DFT results

| Compound | Symmetry | System | Theory | Remark | ω_max(Γ) [1/cm] | measured |
|---|---|---|---|---|---|---|
| ferroelectric cesium dihydrogen phosphate | - | - | DFT-r2SCAN | without LO-TO splitting | 2948 | highest zone-centre phonon = 2680 cm⁻¹ (80 K, Raman) |
| Zn2BiSbO6 | R-3, rhombohedral | - | DFT-PBEsol | without LO-TO splitting | 641 | - |
| BaP | P-62m | - | r2SCAN+rVV10 | without LO-TO splitting | 437 | - |
| TiNbF6 | Fm-3m, cubic | - | DFT-PBEsol | without LO-TO splitting | 508 | - |
| InAl3N2As2 | P3m1 | - | DFT-r2SCAN | without LO-TO splitting | 733 | - |
| BaBi2O6 | Fddd, orthorhombic | - | DFT-r2SCAN | without LO-TO splitting | 593 | - |
| Cs2SnI6 | Fm-3m | - | PET-OMAD, harmonic, on a structure that the potential relaxed and DFT didn't | without LO-TO splitting | 160 | - |
| Ti3Mo5 | P4mm | - | PET-MAD-S 1.6 (machine-learned potential) | without LO-TO splitting | 264 | - |
| Ti2MoRu | P4/mmm, tetragonal | - | SevenNet-0 (machine-learned potential) | without LO-TO splitting | 267 | - |
| LaCu2In | Fm-3m | - | DFT-r2SCAN | without LO-TO splitting | 152 | - |
| ordered Hf3Te0.5Se1.5 | Amm2, orthorhombic | - | rVV10 | without LO-TO splitting | 196 | - |
| LaCd2SnGe | I4mm, tetragonal | - | DFT-PBEsol | without LO-TO splitting | 184 | - |
| Zr4RuCo | I422, tetragonal | - | PET-OMat-S (machine-learned potential) | without LO-TO splitting | 199 | - |
| BaSb2B2O7 | R32, rhombohedral | - | DFT-r2SCAN | without LO-TO splitting | 1009 | - |
| Sn4As3 | R-3m, rhombohedral | - | HSE06+D3 | without LO-TO splitting | 181 | Sn4As3 (R3m): highest zone-centre phonon = 178 cm⁻¹ (single crystal, polarized Raman) |
| SrO4Cl2 | Ccce, orthorhombic | - | r2SCAN+D3(BJ) | without LO-TO splitting | 854 | - |
| ZrN (zirconium nitride) | P-62m, hexagonal | -1.2% equibiaxial strain in (0001) | DFT-HSE06 | without LO-TO splitting | 736 | - |
| Cu2CdTiSTe3 | Cm, monoclinic | - | SevenNet-0 (machine-learned potential) | without LO-TO splitting | 341 | - |
| Ba4GeP4 | P-43n | - | r2SCAN+rVV10 | without LO-TO splitting | 326 | - |
| 2H delafossite copper aluminum oxide | - | - | DFT-r2SCAN | without LO-TO splitting | 862 | CuAlO2 (delafossite, R-3m): highest zone-centre phonon = 767 cm⁻¹ (powder, Raman spectroscopy) |
| FePb2 | P42/mnm | - | MACE-MPA-0 (machine-learned potential) | not the ground state; without LO-TO splitting | 207 | - |
| ordered CuGa0.5Al0.5Te2 | I-42m, tetragonal | - | r2SCAN+rVV10 | without LO-TO splitting | 326 | - |
| LiAsF6 (lithium hexafluoroarsenate) | Fm-3m, cubic | - | DFT-r2SCAN | without LO-TO splitting | 704 | LiAsF6 (R-3): highest zone-centre phonon = 712 cm⁻¹ (powder, infrared absorption) |
| BaMgB2O5 | C2, monoclinic | -0.5% equibiaxial strain in (100) | DFT-PBEsol | without LO-TO splitting | 1360 | - |
| CoRhF6 | P-1, triclinic | - | r2SCAN+U | without LO-TO splitting | 574 | - |
| MgHgZn2S4 | R3m | +2.4% biaxial strain in the (0001) plane, other dimensions held | DFT-r2SCAN | without LO-TO splitting | 362 | - |
| ScBiO2I2 | P4mm, tetragonal | - | HSE06+D3(BJ) | without LO-TO splitting | 508 | - |
| WF3 (tungsten trifluoride) | C2/m, monoclinic | - | rVV10 | without LO-TO splitting | 566 | - |
| Ag9Au | Pmmm | - | DFT-PBEsol | without LO-TO splitting | 177 | - |
| NaGeNbO5 | P21/c, monoclinic | - | DFT-r2SCAN | without LO-TO splitting | 944 | - |
| YMnCo4 | F-43m, cubic | - | DFT-PBEsol | without LO-TO splitting | 330 | - |
| Ba3Zn2P4 | C2/m, monoclinic | - | r2SCAN+rVV10 | without LO-TO splitting | 420 | - |